First-principles data

r²SCAN run on potassium aluminum selenide (KAlSe2) (space group C2) finished: average high-frequency dielectric constant = 3.295, directionally averaged long-wavelength refractive index = 1.815
r²SCAN run on AlC2P (space group P-4m2) finished: r2SCAN electronic dielectric constant = 6.81
r2SCAN+rVV10 run on sodium dysprosium iodide (Na3DyI6) (space group C2) finished: average Bader volume per Na atom = 10.0 Å^3, average Bader volume per Dy atom = 17.2 Å^3, average Bader volume per I atom = 53.6 Å^3
r²SCAN run on intermetallic Co2Rh3 (space group C2/m) finished: on-site magnetic moment m_Co = 2.20 Bohr magnetons
r²SCAN run on MnFeGa12 (space group Pm) finished: mean atomic volume = 17.1 Å^3/atom
r²SCAN run on Nb3Mn8Ru (space group P3m1) finished: formation enthalpy = -0.04 eV atom⁻¹
r2SCAN+rVV10 run on Ca-terminated orthorhombic perovskite-type CaTiO3 (010) covered by Rh (111) (remark: this method failed a lab check: a work of adhesion's change between two substrates) finished: work of separation W_sep = 1.25 J/m², W_adh (upper limit 2 × metal surface energy) = 1.25 J/m², Young contact angle θ_Y = 122 deg
HSE06 + SOC run on Al17O21N3 (space group P1), free carriers (electrons) finished: Seebeck coefficient at 600 K and a carrier concentration of 1e+18 cm⁻³ = -460 uV/K, Seebeck coefficient at 600 K and a carrier concentration of 1e+19 cm⁻³ = -266 uV/K, Seebeck coefficient at 600 K and a carrier concentration of 1e+20 cm⁻³ = -101 uV/K
a dielectric-dependent hybrid + SOC run on junction between LaScO3 and CaHf0.75Ti0.25O3, coherently strained to (001)-oriented CaHf0.75Ti0.25O3 (remark: this method failed a lab check: barrier for electrons) finished: CBO (second layer relative to the first layer) = -1.426 eV
r²SCAN run on Ni6GaGe (space group P4/mmm) (remark: metallic, and in good metals electrons carry most of the heat) finished: K/G = 2.07, P-wave velocity V_P = 6.08 km s⁻¹, shear-wave speed c_s = 3.29 km s⁻¹, average acoustic velocity = 3.68 km s⁻¹, Debye temperature = 491 K, κ_ph,min = 1.4 W m-1 K-1
r²SCAN run on calcium copper chromium sulfide (CaCuCrS3) (space group P21/m), (001) surface plane, outermost layer S, subsurface S and Cr finished: surface LUMO depth below the bulk conduction band minimum = 0.48 eV, azimuthally averaged tensile surface stress = 1.9 N/m
r²SCAN run on 4H-silicon carbide, arsenic-hydrogen pair (As_Si–H_i) finished: (2+/0) charge transition level above the VBM = 0.95 eV
r2SCAN+rVV10 run on hexagonal C (0001)/Bi2O2Se (112) interface finished: shortest interfacial contact distance = 3.29 Å, dipole-induced potential shift at the interface = -0.37 eV
PBEsol+DMFT at 600 K with a fixed double counting run on L12 NiPt3 (space group Pm-3m) finished: magnetic-ion contribution to the states at the poorer edge of the DMFT gap (0 if there is no gap or a wide band sets it) = 0.00 %
r²SCAN run on intermetallic Cu7ZnAl4 (space group P-1) finished: Cu 3d contribution to N(E_F) in states per eV per Cu atom = 0.054, Zn 3d contribution to N(E_F) in states per eV per Zn atom = 0.007, Al 3p contribution to N(E_F) in states per eV per Al atom = 0.25
r2SCAN+rVV10 run on Cs3Pb2I2Cl5 (space group I4/mmm) finished: occupied I 5p band center relative to the valence band maximum = -1.26 eV, Cl 3p PDOS per atom integrated over occupied states = 5.6, occupied Cl 3p band center relative to the valence band maximum = -2.78 eV
r²SCAN run on amorphous Zr67Mo23Si10 (remark: a learned potential made the glass) finished: density = 6.972 g/cc, CN_avg = 12.377, average bond length = 3.091 Å, per-atom formation energy = -0.056 eV atom⁻¹
MACE-MPA-0+D3(BJ) (machine-learned potential) run on BiSbO4 (space group Cmc21) (remark: without LO-TO splitting) finished: highest-frequency Γ mode without LO–TO splitting = 782 1/cm [measured: BiSbO4 (C2/c): highest zone-centre phonon 783 cm⁻¹ (powder, Raman)]
r2SCAN+U run on Fe2Sc2O7 (space group Fd-3m) finished: iron phonon band centre = 289 1/cm, scandium phonon band centre = 195 1/cm, oxygen phonon band centre = 389 1/cm
r2SCAN+U run on cobalt gallium titanium oxide (CoGa2TiO6) (space group R3) finished: T_N = 5.3 K, mean-field critical temperature = 6.7 K, paramagnetic Curie–Weiss temperature = -1.6 K, energy width of the spin-wave spectrum = 1.4 meV, max. magnon speed = 0.49 km s⁻¹, spin-wave velocity along the slowest direction = 0.37 km s⁻¹
r2SCAN+rVV10 run on C32H30N2O8 (space group P1) finished: formation enthalpy = -0.19 eV atom⁻¹
r2SCAN+rVV10 run on cesium lithium neptunium telluride (CsLiNpTe3) (space group Cmcm) finished: abs(m_spin) on Np (SOC) = 3.13 Bohr magnetons
HSE run on diamond-cubic Ge (space group Fd-3m), In on Ge's site next to Si on Ge's site finished: pair binding energy (isolated defects minus complex) for In_Ge^- + Si_Ge^0 -> (In_Ge–Si_Ge)^- = -0.02 eV
HSE06+D3 run on B3 magnesium telluride finished: formation enthalpy = -0.97 eV atom⁻¹ [measured: MgTe (wurtzite, P63mc): formation enthalpy -209.3 kJ/mol, or -1.085 eV/atom (298 K)]